{"formula": "NiSi2 (cubic, Fm-3m, 12 atoms per cell)", "source": "lab-measured", "volume of the unit cell [Å³]": 158}
{"formula": "MgV2O4 (Fd-3m, Z = 8, powder XRD)", "source": "lab-measured", "volume of the unit cell [Å³]": 591.6}
{"formula": "Ca3Sc2Si3O12 (Ia-3d, 160 atoms per cell, diffraction)", "source": "lab-measured", "volume of the unit cell [Å³]": 1825}
{"formula": "Cd2Os2O7 (pyrochlore, Fd-3m, 88 atoms per cell, single crystal, 295 K, single-crystal X-ray diffraction)", "source": "lab-measured", "volume of the unit cell [Å³]": 1050}
{"formula": "LuVO4 (ZrSiO4 type, I41/amd, Z = 4)", "source": "lab-measured", "volume of the unit cell [Å³]": 304.3}
{"formula": "Rb (bcc, Im-3m, 2 atoms per cell, 263 K)", "source": "lab-measured", "volume of the unit cell [Å³]": 181.3}
{"formula": "La (α, P63/mmc, 4 atoms per cell, 293 K)", "source": "lab-measured", "volume of the unit cell [Å³]": 148.7}
{"formula": "K2PtCl4 (P4/mmm, Z = 1, single crystal, 120 K, X-ray diffraction)", "source": "lab-measured", "volume of the unit cell [Å³]": 200.1}
{"formula": "NbCu3S4 (P-43m, Z = 1, 294 K, diffraction)", "source": "lab-measured", "volume of the unit cell [Å³]": 166.4}
{"formula": "TiSi2 (Fddd, Z = 8, diffraction)", "source": "lab-measured", "volume of the unit cell [Å³]": 335}
{"formula": "Cr2WO6 (trirutile, P42/mnm, Z = 2, powder)", "source": "lab-measured", "volume of the unit cell [Å³]": 186.2}
{"formula": "CaFeTi2O6 (ordered perovskite, tetragonal, P42/nmc, 40 atoms per cell, 84 K, CBED)", "source": "lab-measured", "volume of the unit cell [Å³]": 425.3}